DFT results

With mBEEF, we obtain for Ni10WCr [#8] (remark: doubtful) a magnetic moment per atom of 0.56 Bohr magnetons per atom.
Calculations on AgPd3Ba2Ge4 [#115] with r2SCAN meta-GGA yield a C11 of 127 GPa, a C12 of 45.3 GPa, a C13 of 64.9 GPa, a C33 of 100 GPa, a C44 of 40.2 GPa and a C66 of 17.2 GPa.
With HSE06 hybrid DFT, we obtain for InBa2NaTe3 [#160] a calculated band-gap energy of 1.86 eV.
With DFT-LDA, we obtain for Ti2SnN [R-3m] a volume of 14.0 Å³ per atom.
Calculations on RuMgLaSrO6 [#7] with r2SCAN meta-GGA yield a compression modulus of 149 GPa.
With an estimate of Ce³⁺'s light (r²SCAN+U ΔSCF and a learned potential's force constants, scaled to measurement), we obtain for YLiH4 [#88] (remark: in a strongly distorted host) an estimated Ce³⁺ 5d–4f photoluminescence (PL) energy of 1.94 eV.
Calculations on La2WO6 [P2/c] with r2SCAN meta-GGA yield an energy separation between the two highest valence bands of 0.00 eV.
With HSE06+SOC, we obtain for positive charge carriers (holes) in ordered CdTe0.25Se0.75 [#215] a Seebeck coefficient at 600 K and a carrier concentration of 1e+18 cm⁻³ of 589 μV K⁻¹, a Seebeck coefficient at 600 K and a carrier concentration of 1e+19 cm⁻³ of 392 μV K⁻¹, a Seebeck coefficient at 600 K and a carrier concentration of 1e+20 cm⁻³ of 205 μV K⁻¹ and a Seebeck coefficient at 600 K and a carrier concentration of 1e+21 cm⁻³ of 77 μV K⁻¹.
Calculations on In2SbTe5 [#1] with r²SCAN+rVV10 yield a heat of formation of -0.28 eV atom⁻¹.
Calculations on La3Pt4Ga2 [C2/m] with r2SCAN meta-GGA yield a nearest-neighbour Pt–Ga distance of 2.58 Å and a nearest-neighbour La–Pt distance of 2.95 Å.
Calculations on HfTi2B2C2 [R-3m] with r2SCAN meta-GGA yield a magnetic moment per atom of 0.00 Bohr magnetons per atom.
Calculations on positive charge carriers (holes) in barite (BaSO4) with r²SCAN+SOC (remark: The holes are so heavy that they may hop rather than move in bands, which the calculation assumes) yield a Seebeck coefficient at 300 K and a carrier concentration of 1e+18 cm⁻³ of 773 μV K⁻¹, a Seebeck coefficient at 300 K and a carrier concentration of 1e+19 cm⁻³ of 575 μV K⁻¹, a Seebeck coefficient at 300 K and a carrier concentration of 1e+20 cm⁻³ of 378 μV K⁻¹ and a Seebeck coefficient at 300 K and a carrier concentration of 1e+21 cm⁻³ of 189 μV K⁻¹.